When Mo3Nb (Immm, no. 71) is calculated with PET-OMat-S (machine-learned potential), the volume per atom is 16.4 Å³/atom. We ran r2SCAN on Ni3Cu3S8 (R-3m, no. 166) and found that its avg. Bader vol. (Cu) is 12.1 Å^3, its avg. Bader vol. (Ni) is 9.3 Å^3 and its avg. Bader vol. (S) is 19.5 Å^3. We ran PBEsol on MgGaAlS3Se (Cm) (remark: doubtful) and found that its reciprocal of the direction-averaged inverse hole effective mass is 1.303 m_e. We ran r2SCAN+rVV10 on PuLaNa2Se4 (P2/m, no. 10) and found that its energy above the convex hull is 2 meV per atom, its atomisation energy per atom is 4.51 eV atom⁻¹, its theoretical density is 5.68 g/cm^3 and its ΔEf with SOC is -1.875 eV atom⁻¹. When the AlGa3Sr3(20-1) surface (C2/m, no. 12) (Sr termination above Sr and SrGa) is calculated with r2SCAN, the surface energy is 0.46 J m⁻². When PdTa2Ti (P4mm, no. 99) is calculated with r2SCAN, the Ti-site Vzz is 1.15 ×10²¹ V/m², the Ti-site field-gradient asymmetry parameter is 0.00, the magnitude of the Ti quadrupole coupling constant is 6.86 MHz, the highest nuclear quadrupole resonance frequency of titanium is 1.47 MHz, the Pd-site Vzz is -9.00 ×10²¹ V/m² and the Pd-site field-gradient asymmetry parameter is 0.00. When CuFeGe4 (I4/mcm, no. 140) is calculated with r2SCAN, the volume per atom is 14.8 Å³/atom. We ran r2SCAN+rVV10 on Hf3MgN4 (Pm-3m, no. 221) and found that its volume per atom is 11.2 Å³/atom. We ran r2SCAN with HSE06 band edges on Mg on Al's site in 2H-CuAlO2 (P63/mmc) (in the growth that favours it most) (remark: further charges may be stable) and found that its ΔEf(q = -1) with the Fermi energy at the VBM is 1.31 eV. We ran r2SCAN+rVV10 on ordered CuAlTe1.5Se0.5 (C2, no. 5) and found that its volume per atom is 25.6 Å³/atom. When (NH4)2PdCl6 (P21/c) is calculated with r2SCAN+rVV10, the bulk modulus is 20 GPa. We ran r2SCAN on the point defect Pb_Ti (3-fold site) in epsilon-TiO (1 of 18 replaced) and found that its substitution energy E_sub is 5.03 eV. When V2Cu2O7 (Cmcm, no. 63) is calculated with r2SCAN+U+rVV10, the max. atomic moment is 0.73 Bohr magnetons, the Js is 0.00 T and the FM stabilisation energy against the most favourable competing order is -5 meV per magnetic atom. When V2Cu2O7 (Fdd2) is measured, the ordered moment is 0.84 μB (for Cu, 5 K, neutron powder diffraction). When conduction-band electrons in TlCl2 (I41/a, no. 88) is calculated with HSE06+SOC, the S (300 K, doping 1e+18 cm⁻³) is -629 uV/K, the S (300 K, doping 1e+19 cm⁻³) is -431 uV/K, the S (300 K, doping 1e+20 cm⁻³) is -239 uV/K and the S (300 K, doping 1e+21 cm⁻³) is -80 uV/K. We ran r2SCAN on Pd3NiLa3 (Imm2, no. 44) and found that its volume per atom is 23.6 Å³/atom. We ran HSE06 on the Mg_Ga–Mg_Ga pair in cubic GaP and found that its association energy (EF at the VBM, > 0 is attractive) is 0.03 eV, its association energy (EF at midgap, > 0 is attractive) is -0.34 eV, its association energy (EF at the CBM, > 0 is attractive) is -0.34 eV and its association energy (neutral pair from neutral constituents, > 0 is attractive) is 0.03 eV. We ran HSE06 on RhHfP (P21/m, no. 11) and found that its calculated energy band gap is 0.00 eV. We ran r2SCAN on AlRuSc2 (P4/mmm, no. 123) and found that its density of states at the Fermi level is 0.41 per eV per atom. When RhCuNa2Cl6 (R3, no. 146) is calculated with r2SCAN, the electron effective mass is 1.30 m_e. We ran HSE06 on In2Au2MgNa (P-3m1, no. 164) and found that its minimum optical phonon frequency ω_min at the Γ point (imaginary modes negative) is 41.79 cm-1. When C8H8O4Zn (P-1, no. 2) is calculated with r2SCAN+rVV10 shifted to the HSE06 gap, the long-wavelength limit of the optical refractive index n∞ is 1.66, the optical dielectric constant is 2.77, the refractive index n (λ = 589 nm) is 1.68, the birefringence in the long-wavelength limit is 0.122, the birefringence value (Δn) at λ = 589 nm is 0.133 and the reciprocal dispersive power is 45. We ran PBEsol on Te (P3121) (+3.6% shear strain between [11-20] and [1-100]) and found that its strain energy per atom is 2.635 meV per atom and its σ_shear is 0.730 GPa. We ran AM05 on Ru3NbO8 (C2/m, no. 12) (+2% (001) biaxial strain) and found that its density of states within about 0.4 eV of the Fermi energy is 0.721 states/eV per atom. We ran HSE06 on pyrochlore Ta2Cd2O7 and found that its calculated energy band gap is 3.64 eV. In the lab, Ta2Cd2O7 (Fd-3m) shows a band gap of 3.35 eV.